Calculated properties

Q: What does PET-OMAD-S (machine-learned potential) give for anatase (O<sub>2</sub>Ti) (at 1.5 GPa)?
A: The frequency of the lowest Γ-point optical mode (negative values denote imaginary frequencies) is 129.6 cm-1, the mean phonon thermal conductivity κ<sub>ph</sub> at a temperature of 300 K is 9.098 W/(m K), the κ<sub>ph</sub>(300 K) perpendicular to the c axis is 10.87 W/(m K), the c-axis component of the lattice thermal conductivity tensor at 300 K is 5.564 W/(m K) and the isotropic average of the lattice thermal conductivity tensor at 300 K in the absence of isotopic disorder is 9.125 W/(m K).
Experiment gives O2Ti (I41/amd) a thermal conductivity of 13.9 W/(m K) (film, 345 nm, in the basal plane, 295 K, beam-offset time-domain thermoreflectance) and a thermal conductivity of 4.3 W/(m K) (film, 345 nm, along c, 295 K, time-domain thermoreflectance). Experiment gives O2Ti (anatase, I41/amd) a thermal conductivity of 5.7 W/(m K) (300 nm polycrystalline sputtered film, through-thickness, electrical conductivity below 3 S/m, pulsed light heating thermoreflectance).

Q: What does PBEsol give for C<sub>2</sub>SiTi (R3m) ((0001)-plane biaxial strain: +1%)?
A: The frequency of the lowest Γ-point optical mode (negative values denote imaginary frequencies) is 169.3 cm-1, the mean phonon thermal conductivity κ<sub>ph</sub> at a temperature of 300 K is 102.1 W/(m K), the κ<sub>ph</sub>(300 K) perpendicular to the c axis is 123.2 W/(m K), the c-axis component of the lattice thermal conductivity tensor at 300 K is 59.80 W/(m K) and the isotropic average of the lattice thermal conductivity tensor at 300 K in the absence of isotopic disorder is 112.9 W/(m K).

Q: What does PET-OMAD-S (machine-learned potential) give for AlAs<sub>2</sub>In<sub>2</sub>P (I-4m2)?
A: The frequency of the lowest Γ-point optical mode (negative values denote imaginary frequencies) is 57.57 cm-1.

Task: estimate the PBEsol result for BaCu2S2 (I4/mmm) (+2% biaxial strain in the (001) plane).
Answer: frequency of the lowest Γ-point optical mode (negative values denote imaginary frequencies) 73.37 cm-1

Q: What does PET-OMAD-S (machine-learned potential) give for Hg<sub>2</sub>La (P6/mmm)?
A: The frequency of the lowest Γ-point optical mode (negative values denote imaginary frequencies) is 44.37 cm-1.

Task: estimate the MACE-MPA-0 (machine-learned potential) result for RuNi (R-3m).
Answer: frequency of the lowest Γ-point optical mode (negative values denote imaginary frequencies) 107.0 cm-1

Task: estimate the LDA result for N<sub>2</sub>TiW (P-6m2).
Answer: frequency of the lowest Γ-point optical mode (negative values denote imaginary frequencies) 231.7 cm-1

Q: What does PBEsol give for LaLuO<sub>3</sub> (P-6m2)?
A: The frequency of the lowest Γ-point optical mode (negative values denote imaginary frequencies) is 83.31 cm-1, the average ε<sub>∞</sub> is 3.737, the mean phonon thermal conductivity κ<sub>ph</sub> at a temperature of 300 K is 11.19 W/(m K), the κ<sub>ph</sub>(300 K) perpendicular to the c axis is 9.306 W/(m K), the c-axis component of the lattice thermal conductivity tensor at 300 K is 14.96 W/(m K) and the isotropic average of the lattice thermal conductivity tensor at 300 K in the absence of isotopic disorder is 11.20 W/(m K).

Q: What does PBEsol give for TiTa3Al2C2 (P3m1)?
A: The frequency of the lowest Γ-point optical mode (negative values denote imaginary frequencies) is 68.50 cm-1, the phonon resistivity ρ<sub>ph</sub> perpendicular to c at T = 300 K is 15.35 uOhm cm, the ρ<sub>ph</sub>(300 K) along c is 63.45 uOhm cm, the λ<sub>ep</sub> is 0.330 and the electronic mean free path at T = 300 K is 8.636 nm.

Q: What does PBEsol give for RhRu<sub>2</sub>Ta (P4/mmm)?
A: The frequency of the lowest Γ-point optical mode (negative values denote imaginary frequencies) is 131.5 cm-1, the phonon resistivity ρ<sub>ph</sub> perpendicular to c at T = 300 K is 10.89 uOhm cm, the ρ<sub>ph</sub>(300 K) along c is 10.86 uOhm cm, the λ<sub>ep</sub> is 0.528 and the electronic mean free path at T = 300 K is 7.148 nm.

Q: What does PBEsol give for AgCo<sub>2</sub>Ta (P4/mmm)?
A: The frequency of the lowest Γ-point optical mode (negative values denote imaginary frequencies) is 101.7 cm-1.

Q: What does PBEsol give for PdSiTi (F-43m)?
A: The frequency of the lowest Γ-point optical mode (negative values denote imaginary frequencies) is 265.4 cm-1, the mean phonon thermal conductivity κ<sub>ph</sub> at a temperature of 300 K is 31.91 W/(m K) and the isotropic average of the lattice thermal conductivity tensor at 300 K in the absence of isotopic disorder is 34.65 W/(m K).